Crystal; Space group; Case; Functional; Remark; Result; measured
Y-Ga-Sn compound Y5Ga2Sn2; Cmce; -; DFT (r2SCAN); -; "N_4d(EF) of Y in states/(eV·Y atom) 0.50; N_4s(EF) of Ga in states/(eV·Ga atom) 0.009; N_4p(EF) of Ga in states/(eV·Ga atom) 0.34; N_5s(EF) of Sn in states/(eV·Sn atom) 0.014; N_5p(EF) of Sn in states/(eV·Sn atom) 0.54"; -
Ag5SbS4Br2; Amm2; -; DFT (r2SCAN); -; "Sb–S nearest-neighbor distance 2.37 Å; Ag–S nearest-neighbor distance 2.52 Å; Ag–Br nearest-neighbor distance 2.75 Å"; -
interface between Ni3Zn and amorphous SiO2; -; -; r2SCAN with HSE06 band edges; "a learned potential made the glass; doubtful"; EF − Ev at the interface 5.078 eV; -
lithium niobium iron phosphide LiNbFe2P2; P21/m; -; DFT (r2SCAN); -; "G 74 GPa; Young's modulus 183 GPa"; -
Ni5P6TeO24; R3; -; r2SCAN+U; -; "mean Bader effective charge QB of Ni 1.51 e; mean Bader effective charge QB of P 3.88 e; mean Bader effective charge QB of Te 3.57 e; mean Bader effective charge QB of O -1.43 e"; -
gallium arsenide; -; diffusion of interstitial Mo, net charge 0; RPA+ on HSE06's orbitals; "If the spin changes on the way, to 4 unpaired electrons, the barrier in r2SCAN could be as low as 1.26 eV; If the spin changes on the way, to 4 unpaired electrons, the barrier in HSE06 could be as low as 1.27 eV; If the spin changes on the way, to 2 unpaired electrons, the barrier in r2SCAN in the smaller cell could be as low as 1.69 eV"; 3D migration barrier 2.13 eV; -
cubic potassium trichlorostannate; -; -; r2SCAN+rVV10; -; compression modulus 26 GPa; -
hafnium tin antimonide Hf6SnSb2; P-62m; -; DFT (r2SCAN); -; "ratio of absorption cross-section to particle volume for a small sphere suspended in water at wavelengths of 400 to 700 nm 18 μm²/μm³; ratio of absorption cross-section to particle volume for a small sphere suspended in water at wavelengths of 700 to 1350 nm 3.3 μm²/μm³"; -
Ba-Ag-Cu compound Ba2AgCu; R3m; ε_biax = -3% in the (11-20) plane; hybrid DFT (HSE06); -; "DOS near EF (about ±0.2 eV) 0.595 states/eV per atom; mean magnitude of the group velocity on the Fermi surface 4.322 10⁵ m/s; strain energy 6.845 meV per atom; mean in-plane stress (negative in compression) -0.958 GPa"; -
barium gold phosphide Ba3AuP; P21/m; -; r2SCAN+rVV10; -; "absorptive part of the interband relative permittivity at 3 eV 4.4; absorptive part of the interband relative permittivity at 5 eV 5.1"; -
minrecordite CaZnC2O6; -; Zn_Ca, defect formation energy minimized over growth conditions; r2SCAN with HSE06 band edges; further charges may be stable; defect formation enthalpy with the Fermi energy at midgap 0.43 eV; -
strontium iron oxide Sr2Fe2O5; Pbcm; uniaxial strain ε = +1.6% along [010]; DFT (r2SCAN); -; mean atomic volume 13.6 Å^3/atom; unstrained Sr2Fe2O5 (Ima2): volume 13.57 Å³/atom (diffraction)